[r²SCAN] Na2BrF (P4/mmm): atomic volume = 20.5 Å3/atom
[RPBE] CuBa₂TeO₆ (C2/m, monoclinic) (remark: it relaxed far from the starting structure): atomic volume = 16.0 Å3/atom [expt.: CuBa2TeO6 (I4/m): volume 13.50 Å³/atom (diffraction)]
[r2SCAN+U] Fe₄MnBaO₈ (P31c, trigonal): atomic volume = 12.6 Å3/atom
[r²SCAN] CuCdPt₂ (P4mm, tetragonal): atomic volume = 15.2 Å3/atom